cadmium silicon phosphide (CdSiP2) [I-42d, No. 122] | GGA-PBEsol | direction-averaged CLTE at 300 K: 4.122 ×10⁻⁶ K⁻¹ | heat-capacity-weighted average of the mode Grüneisen parameters at 300 K: 0.606 | isobaric heat capacity at 300 K: 85.48 J/(mol K) | standard entropy at 298.15 K: 107.68 J/(mol K) [expt.: linear thermal expansion coefficient = 0 10⁻⁶/K (along c, 300 to 570 K), standard entropy = 122.2 J/(mol K)]
calcium peroxide (CaO2) [C2/c, No. 15] | r²SCAN | direction-averaged CLTE at 300 K: 11.23 ×10⁻⁶ K⁻¹ | heat-capacity-weighted average of the mode Grüneisen parameters at 300 K: 1.295 | isobaric heat capacity at 300 K: 60.48 J/(mol K) | standard entropy at 298.15 K: 59.34 J/(mol K)
zirconium monosilicide (ZrSi) [Fm-3m, No. 225] | GGA-PBEsol | direction-averaged CLTE at 300 K: 6.875 ×10⁻⁶ K⁻¹ | heat-capacity-weighted average of the mode Grüneisen parameters at 300 K: 1.298 | isobaric heat capacity at 300 K: 44.62 J/(mol K) | standard entropy at 298.15 K: 50.14 J/(mol K) [expt.: ZrSi (phase not stated): linear thermal expansion coefficient = 8.3 10⁻⁶/K]
NaCl-type tin arsenide (SnAs) | PET-OMAD-S (machine-learned potential) | direction-averaged CLTE at 300 K: 18.85 ×10⁻⁶ K⁻¹ | heat-capacity-weighted average of the mode Grüneisen parameters at 300 K: 2.252 | isobaric heat capacity at 300 K: 50.64 J/(mol K) | standard entropy at 298.15 K: 86.56 J/(mol K)
PdNi3O4 [Fmmm, No. 69] | r²SCAN | direction-averaged CLTE at 300 K: 5.151 ×10⁻⁶ K⁻¹ | heat-capacity-weighted average of the mode Grüneisen parameters at 300 K: 1.033 | isobaric heat capacity at 300 K: 148.32 J/(mol K) | standard entropy at 298.15 K: 136.32 J/(mol K)
Sc4P3S [Pm-3m] | r²SCAN | direction-averaged CLTE at 300 K: 9.782 ×10⁻⁶ K⁻¹ | heat-capacity-weighted average of the mode Grüneisen parameters at 300 K: 1.547 | isobaric heat capacity at 300 K: 180.56 J/(mol K) | standard entropy at 298.15 K: 187.76 J/(mol K)
Pt4SO3 [I-42m, No. 121] | GGA-PBEsol | direction-averaged CLTE at 300 K: 4.665 ×10⁻⁶ K⁻¹ | heat-capacity-weighted average of the mode Grüneisen parameters at 300 K: 1.026 | isobaric heat capacity at 300 K: 161.36 J/(mol K) | standard entropy at 298.15 K: 193.84 J/(mol K)
cubic BAs [F-43m] | PET-OMAD-S (machine-learned potential) | direction-averaged CLTE at 300 K: 3.970 ×10⁻⁶ K⁻¹ | heat-capacity-weighted average of the mode Grüneisen parameters at 300 K: 0.755 | isobaric heat capacity at 300 K: 34.80 J/(mol K) | standard entropy at 298.15 K: 32.98 J/(mol K) [expt.: linear thermal expansion coefficient = 4.2 10⁻⁶/K (zinc blende, 300 to 773 K, powder XRD), Grüneisen parameter = 0.82 (cubic), heat capacity = 32.382 J/(mol K) (298.15 K), standard entropy = 31.5 J/(mol K) (298 K)]
rock-salt titanium monocarbide (TiC) [Fm-3m, No. 225] | PET-OMAD-S (machine-learned potential) | direction-averaged CLTE at 300 K: 4.208 ×10⁻⁶ K⁻¹ | heat-capacity-weighted average of the mode Grüneisen parameters at 300 K: 1.195 | isobaric heat capacity at 300 K: 35.02 J/(mol K) | standard entropy at 298.15 K: 25.94 J/(mol K) [expt.: linear thermal expansion coefficient = 7.4 10⁻⁶/K (fcc), heat capacity = 32.6 J/(mol K) (cubic, ceramic, 293 K), standard entropy = 24.2 J/(mol K) (298.15 K)]
BiPt4Sc4Sb3 [P-43m, No. 215] | PET-OMAD-S (machine-learned potential) | direction-averaged CLTE at 300 K: 8.852 ×10⁻⁶ K⁻¹ | heat-capacity-weighted average of the mode Grüneisen parameters at 300 K: 1.627 | isobaric heat capacity at 300 K: 288.2 J/(mol K) | standard entropy at 298.15 K: 431.0 J/(mol K)
Y4Sb3As [Pm-3m, No. 221] | r²SCAN | direction-averaged CLTE at 300 K: 11.11 ×10⁻⁶ K⁻¹ | heat-capacity-weighted average of the mode Grüneisen parameters at 300 K: 1.599 | isobaric heat capacity at 300 K: 195.68 J/(mol K) | standard entropy at 298.15 K: 307.52 J/(mol K)
Ir9TiHf2 [P-3m1, No. 164] | PET-OMAD-S (machine-learned potential) | direction-averaged CLTE at 300 K: 6.997 ×10⁻⁶ K⁻¹ | heat-capacity-weighted average of the mode Grüneisen parameters at 300 K: 2.186 | isobaric heat capacity at 300 K: 290.9 J/(mol K) | standard entropy at 298.15 K: 425.5 J/(mol K)
rock-salt yttrium antimonide (YSb) | PET-OMAD-S (machine-learned potential) | direction-averaged CLTE at 300 K: 10.45 ×10⁻⁶ K⁻¹ | heat-capacity-weighted average of the mode Grüneisen parameters at 300 K: 1.483 | isobaric heat capacity at 300 K: 48.98 J/(mol K) | standard entropy at 298.15 K: 78.74 J/(mol K)
Bi2Li9Sb [Immm, No. 71] | GGA-PBEsol | direction-averaged CLTE at 300 K: 33.34 ×10⁻⁶ K⁻¹ | heat-capacity-weighted average of the mode Grüneisen parameters at 300 K: 1.527 | isobaric heat capacity at 300 K: 277.9 J/(mol K) | standard entropy at 298.15 K: 350.4 J/(mol K)
sulvanite-type copper vanadium telluride (Cu3VTe4) | PET-OMAD-S (machine-learned potential) | direction-averaged CLTE at 300 K: 6.974 ×10⁻⁶ K⁻¹ | heat-capacity-weighted average of the mode Grüneisen parameters at 300 K: 0.402 | isobaric heat capacity at 300 K: 190.08 J/(mol K) | standard entropy at 298.15 K: 312.40 J/(mol K)
NbMn [Pm-3m, No. 221] | r²SCAN | direction-averaged CLTE at 300 K: 5.195 ×10⁻⁶ K⁻¹ | heat-capacity-weighted average of the mode Grüneisen parameters at 300 K: 1.361 | isobaric heat capacity at 300 K: 46.04 J/(mol K) | standard entropy at 298.15 K: 51.94 J/(mol K)
copper gallium oxide (CuGaO2) [C2/m, No. 12] | GGA-PBEsol | direction-averaged CLTE at 300 K: 6.575 ×10⁻⁶ K⁻¹ | heat-capacity-weighted average of the mode Grüneisen parameters at 300 K: 1.053 | isobaric heat capacity at 300 K: 78.24 J/(mol K) | standard entropy at 298.15 K: 84.72 J/(mol K) [expt.: CuGaO2 (R-3m): standard entropy = 83.3 J/(mol K) (298 K)]
lead hafnate (PbHfO3) [R3c, No. 161] | GGA-PBEsol | direction-averaged CLTE at 300 K: 3.610 ×10⁻⁶ K⁻¹ | heat-capacity-weighted average of the mode Grüneisen parameters at 300 K: 0.528 | isobaric heat capacity at 300 K: 105.00 J/(mol K) | standard entropy at 298.15 K: 142.25 J/(mol K)
rock-salt lanthanum phosphide (LaP) [Fm-3m, No. 225] | GGA-PBEsol | direction-averaged CLTE at 300 K: 9.002 ×10⁻⁶ K⁻¹ | heat-capacity-weighted average of the mode Grüneisen parameters at 300 K: 1.442 | isobaric heat capacity at 300 K: 47.54 J/(mol K) | standard entropy at 298.15 K: 66.26 J/(mol K) [expt.: heat capacity = 44.36 J/(mol K) (single crystal, 300 K, relaxation calorimetry)]
WC-type VN [P-6m2] | GGA-PBEsol | direction-averaged CLTE at 300 K: 4.516 ×10⁻⁶ K⁻¹ | heat-capacity-weighted average of the mode Grüneisen parameters at 300 K: 1.506 | isobaric heat capacity at 300 K: 32.84 J/(mol K) | standard entropy at 298.15 K: 20.66 J/(mol K) [expt.: VN (Fm-3m): linear thermal expansion coefficient = 8.1 10⁻⁶/K (294 to 1366 K, approximate), heat capacity = 9.08 cal/(mol K) (298.15 K, low-temperature calorimetry), standard entropy = 8.91 cal/(mol K) (298 K, S298 - S0, without zero-point entropy)]
HfGe [Fm-3m, No. 225] | PET-OMAD-S (machine-learned potential) | direction-averaged CLTE at 300 K: 8.446 ×10⁻⁶ K⁻¹ | heat-capacity-weighted average of the mode Grüneisen parameters at 300 K: 1.513 | isobaric heat capacity at 300 K: 47.78 J/(mol K) | standard entropy at 298.15 K: 68.76 J/(mol K)
zinc-blende BeSe [F-43m] | GGA-PBEsol | direction-averaged CLTE at 300 K: 6.846 ×10⁻⁶ K⁻¹ | heat-capacity-weighted average of the mode Grüneisen parameters at 300 K: 0.850 | isobaric heat capacity at 300 K: 39.52 J/(mol K) | standard entropy at 298.15 K: 43.20 J/(mol K)
magnesium selenide (MgSe) [R3m, No. 160] | GGA-PBEsol | direction-averaged CLTE at 300 K: 5.166 ×10⁻⁶ K⁻¹ | heat-capacity-weighted average of the mode Grüneisen parameters at 300 K: 0.509 | isobaric heat capacity at 300 K: 46.10 J/(mol K) | standard entropy at 298.15 K: 65.76 J/(mol K) [expt.: MgSe (rock salt, Fm-3m): heat capacity = 47.98 J/(mol K) (298 K), standard entropy = 62.76 J/(mol K) (298 K)]
In2Pd [Fm-3m, No. 225] | GGA-PBEsol | direction-averaged CLTE at 300 K: 13.55 ×10⁻⁶ K⁻¹ | heat-capacity-weighted average of the mode Grüneisen parameters at 300 K: 1.961 | isobaric heat capacity at 300 K: 75.33 J/(mol K) | standard entropy at 298.15 K: 127.26 J/(mol K)
rock-salt gallium(II) telluride (GaTe) [Fm-3m, No. 225] | r²SCAN | direction-averaged CLTE at 300 K: 25.00 ×10⁻⁶ K⁻¹ | heat-capacity-weighted average of the mode Grüneisen parameters at 300 K: 2.453 | isobaric heat capacity at 300 K: 52.30 J/(mol K) | standard entropy at 298.15 K: 93.16 J/(mol K) [expt.: GaTe (C2/m): heat capacity = 48.96 J/(mol K) (298.15 K, adiabatic calorimetry), standard entropy = 85.4 J/(mol K) (298 K, calorimetry)]
Sr2BaSi6 [R-3, No. 148] | r²SCAN | direction-averaged CLTE at 300 K: 10.37 ×10⁻⁶ K⁻¹ | heat-capacity-weighted average of the mode Grüneisen parameters at 300 K: 1.130 | isobaric heat capacity at 300 K: 206.01 J/(mol K) | standard entropy at 298.15 K: 265.05 J/(mol K)
wurtzite CdSe [P63mc] | r²SCAN | direction-averaged CLTE at 300 K: 3.824 ×10⁻⁶ K⁻¹ | heat-capacity-weighted average of the mode Grüneisen parameters at 300 K: 0.428 | isobaric heat capacity at 300 K: 48.24 J/(mol K) | standard entropy at 298.15 K: 86.66 J/(mol K) [expt.: linear thermal expansion coefficient = 3.8 10⁻⁶/K (300 K), heat capacity = 48.46 J/(mol K), standard entropy = 80.3 J/(mol K) (298 K)]
GaTi3N4 [Pm-3m, No. 221] | PET-OMAD-S (machine-learned potential) | direction-averaged CLTE at 300 K: 4.927 ×10⁻⁶ K⁻¹ | heat-capacity-weighted average of the mode Grüneisen parameters at 300 K: 1.413 | isobaric heat capacity at 300 K: 148.56 J/(mol K) | standard entropy at 298.15 K: 124.32 J/(mol K)
zircon-type lanthanum vanadate (LaVO4) | GGA-PBEsol | direction-averaged CLTE at 300 K: 3.346 ×10⁻⁶ K⁻¹ | heat-capacity-weighted average of the mode Grüneisen parameters at 300 K: 0.534 | isobaric heat capacity at 300 K: 114.00 J/(mol K) | standard entropy at 298.15 K: 127.50 J/(mol K) [expt.: LaVO4 (P21/c): linear thermal expansion coefficient = 9.74 10⁻⁶/K (303 to 1173 K, high-temperature powder XRD)]
CsCl-type ruthenium monosilicide (RuSi) [Pm-3m, No. 221] | GGA-PBEsol | direction-averaged CLTE at 300 K: 7.873 ×10⁻⁶ K⁻¹ | heat-capacity-weighted average of the mode Grüneisen parameters at 300 K: 2.199 | isobaric heat capacity at 300 K: 44.74 J/(mol K) | standard entropy at 298.15 K: 46.58 J/(mol K)
gallium(III) nitride (GaN) [Cmc2_1, No. 36] | PET-OMAD-S (machine-learned potential) | direction-averaged CLTE at 300 K: 4.110 ×10⁻⁶ K⁻¹ | heat-capacity-weighted average of the mode Grüneisen parameters at 300 K: 0.858 | isobaric heat capacity at 300 K: 35.98 J/(mol K) | standard entropy at 298.15 K: 33.88 J/(mol K) [expt.: GaN (P63mc): heat capacity = 35.2 J/(mol K), standard entropy = 36.5 J/(mol K) (powder, 298 K, heat-capacity calorimetry); GaN (hexagonal, P63mc): linear thermal expansion coefficient = 5.59 10⁻⁶/K]
SrCdSn2O6 [R3] | r²SCAN | direction-averaged CLTE at 300 K: 6.785 ×10⁻⁶ K⁻¹ | heat-capacity-weighted average of the mode Grüneisen parameters at 300 K: 1.110 | isobaric heat capacity at 300 K: 199.8 J/(mol K) | standard entropy at 298.15 K: 216.6 J/(mol K)